Simulation summary

Crystal  Space group  Case  Theory  Result  measured
rock salt scandium monosulfide  -  -  GGA-PBE  D(E) averaged from about 0.4 eV below to about 0.4 eV above EF 0.528 states/eV per atom  -
AgInNi2  P-6m2  ε_biax = -1.5% in the (0001) plane  MACE-MPA-0 (machine-learned potential)  strain-induced change in total energy 3.493 meV/atom; average in-plane stress (σxx + σyy)/2 (tensile > 0) -2.318 GPa  -
Ir2K2O9Sr2  P-3m1  -  r2SCAN meta-GGA  mean atomic volume 14.3 Å³/atom  -
NaP2Ru2  I4/mmm  -  r2SCAN meta-GGA  net spin moment 0.00 μ_B/atom  -
Co2IrMo  P4/mmm  -  GGA-PBE  D(E) averaged from about 0.2 eV below to about 0.2 eV above EF 0.872 states/eV per atom; Fermi velocity averaged over the Fermi surface 2.856 10⁵ m/s; spin polarisation near the Fermi level 7.41 %; highest spin moment of any atom 0.496 μ_B  -
molybdenum dibromide dioxide  Cc  -  r²SCAN+rVV10 with independent particles and HSE06's gap, at 589 nm  birefringence Δn at 589 nm for a photon energy below the direct gap 1.344; sub-direct-gap refractive index n(589 nm) 3.05  -
ballistically displaced Al in GaP subjected to +1.7% strain  -  -  PBEsol Born-Oppenheimer dynamics  displacement threshold Td 9.16 eV  -
HgCdSTe  P3m1  on the lattice of HgZnSTe  MACE-MPA-0 (machine-learned potential)  lowest optical phonon frequency at Γ (imaginary shown as negative) 14.59 cm^-1  -
GaSb doped to 10^17.8 cm⁻³ with zinc, grown at 400 °C in 10^−1 bar of hydrogen with the anion chemical potential a fraction 0.8 of the way from the anion-poor to the anion-rich limit, and subsequently annealed at 400 °C  -  -  VASP (PBEsol with hybrid band edges)  decimal logarithm of the hole number density per cubic centimetre 17.80; log₁₀ of the concentration of compensating charges in cm⁻³ 12.42; common logarithm of the solubility per cubic centimeter 20.12; chemical potential excess over saturation -0.717 eV  -
C3P2Si2Ta2  P-3m1  -  r²SCAN+rVV10, from the optical spectrum  ħω_p (Drude) 2.20 eV  -
D022 Ga3Nb  -  ε_biax = -0.75% in the (001) plane  PET-OMat-S (machine-learned potential)  strain-induced change in total energy 1.748 meV/atom; average in-plane stress (σxx + σyy)/2 (tensile > 0) -2.307 GPa  -
germanium monosulfide  Pca2_1  -  vdW-DF3-opt2  mean atomic volume 20.8 Å³/atom  GeS (Pnma): volume 20.48 Å³/atom (diffraction)